Computed values

## monoclinic CuHo2B4O10 [P2_1/c]
r2SCAN+U results
O 2p orbital occupancy per atom: 4.9
band center ε_2p − E_VBM of occupied O states: -3.43 eV

## orthorhombic Sn2Al3La3 [Cmcm]
r2SCAN results
unscreened Drude plasma frequency ħω_p: 2.31 eV
lowest bare plasma energy over all polarisations: 2.22 eV
position of the lowest plasmon resonance: 12.75 eV
solar absorptance at zero transmittance: 49 %
visible transmittance T_vis at a film thickness of 10 nm: 26 %
spectral extent of optical hyperbolicity: 0.00 eV

## tetragonal Al6AuCa [P4/mmm]
PBEsol results
lowest zone-center optical phonon frequency (negative if imaginary): 88.52 cm^-1
300 K lattice-scattering resistivity in the basal plane: 10.38 μΩ·cm
e-ph resistivity at 300 K (I ∥ c): 18.10 μΩ·cm
electron-phonon coupling constant λ: 0.194
electronic MFP λ_e (T = 300 K): 22.87 nm

## D019 Fe3Ge [P6_3/mmc], under biaxial strain of -3.6% in the (0001) plane
PBEsol results
remark: doubtful
strain energy: 43.85 meV atom⁻¹

## tetragonal ZnCo4Fe3 [P4/mmm]
r2SCAN results
total magnetic moment per atom: 1.82 μB/atom

## orthorhombic yttrium monoaluminate [Pnma], at 6 gigapascals
r2SCAN results
first-shell Y bond distance (max.): 2.558 Å
dilatation ΔV/V: -2.688 %

## hexagonal In3Rh2NiMg3 [P-62m]
r2SCAN results
color coordinate L*: 80
CIELAB a*: 3
b*: 8
C*: 8

## SrWON2 [P1]
r2SCAN+SOC results
spin splitting of the valence band: 0.00 meV
spin splitting Δ_CB: 19 meV
conduction-band spin-splitting coefficient α: 0.31 eV Å

## orthorhombic AuLa3Si3 [Imm2]
r2SCAN results
stiffness coefficient c11: 122 GPa
stiffness coefficient c12: 56.9 GPa
stiffness coefficient c13: 53.0 GPa
stiffness coefficient c22: 116 GPa
stiffness coefficient c23: 43.6 GPa
stiffness coefficient c33: 141 GPa

## orthorhombic Ag2ClF2 [Fddd]
r2SCAN shifted to the HSE06 gap results
calculated E_onset − E_g: 0.06 eV
photon energy hν at the 10 per micron onset of direct absorption: 1.09 eV
ideal solar conversion efficiency of a 0.5 micron thick PV cell without phonon-assisted absorption: 28.4 %

## tetragonal In2TaTi5 [I4/mmm]
r2SCAN results
ΔE_f: -0.17 eV/atom

## CaPd3 [I4/mmm]
r2SCAN results
interband ε_2 averaged over 800–2500 nm: 25

## tetragonal RhFe2Hf3 [P4/mmm]
r2SCAN+SOC results
spin magnetisation: 0.12 T

## orthorhombic Sn4CuBa [Cmcm]
r2SCAN results
density of states at the Fermi energy: 0.41 per eV per atom

## cubic UGdEu2O6 [Fm-3m]
r2SCAN+U results
μ_0M_s: 1.55 T

## monoclinic GeCu2O4 [C2/c], +2.4% strain along the [100] axis, no transverse cell relaxation
HSE06 results
mean NN distance: 1.828 Å
distance from copper to the closest atom in its first coordination shell: 1.955 Å
first-shell Cu bond distance (max.): 1.960 Å

## monoclinic potassium cobalt formate [C2/c]
r2SCAN+U results
C 2p orbital occupancy per atom: 2.0
band center ε_2p − E_VBM of occupied C states: -6.49 eV
O 2p orbital occupancy per atom: 4.8
band center ε_2p − E_VBM of occupied O states: -3.65 eV

## rhombohedral KClF6 [R-3], under uniaxial strain of +2.25% in the [11-20] direction
PBEsol results
remark: without LO-TO splitting
top zone-centre optical mode: 584 cm^-1

## a-Ge34As26Te9Se31 (at.%)
r2SCAN results
remark: a learned potential made the glass
static relative permittivity ε_r: 17.209

## hexagonal Sc2Mg2O5 [P6_3/mmc], under uniaxial strain of -3% in the [1-100] direction
HSE06 results
calculated E_g: 4.50 eV

## C7H4OBr2 [P21/m]
r2SCAN+rVV10 results
volume per atom: 12.5 Å³/atom
measured: volume 12.96 Å³/atom (123 K, diffraction)

## monoclinic C6H14Mn2N2O10P2 [P2_1/c]
r2SCAN+rVV10 results
total magnetic moment per atom: 0.00 μB/atom

## rhombohedral YLa3O6 [R-3], magnesium substitutional on yttrium, Wyckoff position 3a (0, 0, 0)
r2SCAN with HSE06 band edges results
ε(0/-1) − E_v: 1.07 eV
E_c − ε(0/-1): 4.32 eV

## orthorhombic MgBa3O4 [Pmc2_1]
r2SCAN results
calculated E_g: 3.18 eV

## trigonal Ge2As2Se5 [P-3m1], electron carriers
r2SCAN+SOC results
remark: The undoped crystal's own electrons and holes change the coefficient by 10 μV/K or more up to 10¹⁸ per cm³ at 600 K and up to 10¹⁹ at 900 K, and the second set's often at heavier doping and lower temperature too. Those values hang on the gap, and on giving electrons and holes the same relaxation time. r2SCAN usually makes a gap too narrow. HSE06 gives these bands a gap of 0.70 eV
Seebeck coefficient S at T = 300 K and doping concentration 1e+18 cm⁻³: -494 uV/K
Seebeck coefficient S at T = 300 K and doping concentration 1e+19 cm⁻³: -299 uV/K
Seebeck coefficient S at T = 300 K and doping concentration 1e+20 cm⁻³: -119 uV/K
Seebeck coefficient S at T = 300 K and doping concentration 1e+21 cm⁻³: -55 uV/K

## triclinic Ni5PtPdCo2 [P-1], P-1-type order, 0% pairs of dissimilar atoms
HSE06 results
remark: doubtful: the cells may be in different spin or electronic states, so their differences needn't come from the stated change
DOS within ~0.4 eV of E_F: 0.305 states/eV per atom
degree of spin polarisation around E_F: -35.70 %
maximum site-projected spin moment: 2.292 μ_B

## hexagonal Mg3Ca4H14 [P-62m]
r2SCAN results
band center of the strongest IR absorption: 557 cm^-1
IR intensity of the most intense mode: 17585 km/mol
summed IR intensity ΣI_IR: 40669 km/mol
highest LO frequency of the IR-active modes: 1540 cm^-1

## tetragonal InTiSc2N [P4/mmm]
r2SCAN results
scandium 3d density of states at the Fermi energy per eV per scandium atom: 0.53
titanium 3d density of states at the Fermi energy per eV per titanium atom: 0.83
indium 5s density of states at the Fermi energy per eV per indium atom: 0.004
indium 5p density of states at the Fermi energy per eV per indium atom: 0.043
nitrogen 2p density of states at the Fermi energy per eV per nitrogen atom: 0.035

## orthorhombic Ga7Mn5Sc [Imm2]
r2SCAN results
total magnetic moment per atom: 0.00 μB/atom

## Ba2Si3O8 [P21/c], P on Si's site, site 4e at 0.15 0.18 0.39, in the growth that favours it most
r2SCAN with HSE06 band edges results
remark: further charges may be stable
formation energy at the VBM for charge state +1: -3.00 eV
formation energy at the VBM for charge state -1: 6.80 eV

## FeIn2SbO7 [Imma]
r2SCAN+U results
electron DOS effective mass: 0.26 mₑ
CB effective density of states at 300 K: 3.3e+18 per cm³
ΔE to next CB (same spin): 1.30 eV
effective hole mass: 3.3 mₑ
hole DOS mass m_dh: 6.5 mₑ
effective DOS N_v (T = 300 K): 4.2e+20 per cm³

## triclinic SnCsSe3 [P-1], electron carriers
r2SCAN+SOC results
Seebeck coefficient S at T = 600 K and doping concentration 1e+18 cm⁻³: -562 uV/K
Seebeck coefficient S at T = 600 K and doping concentration 1e+19 cm⁻³: -365 uV/K
Seebeck coefficient S at T = 600 K and doping concentration 1e+20 cm⁻³: -184 uV/K
Seebeck coefficient S at T = 600 K and doping concentration 1e+21 cm⁻³: -66 uV/K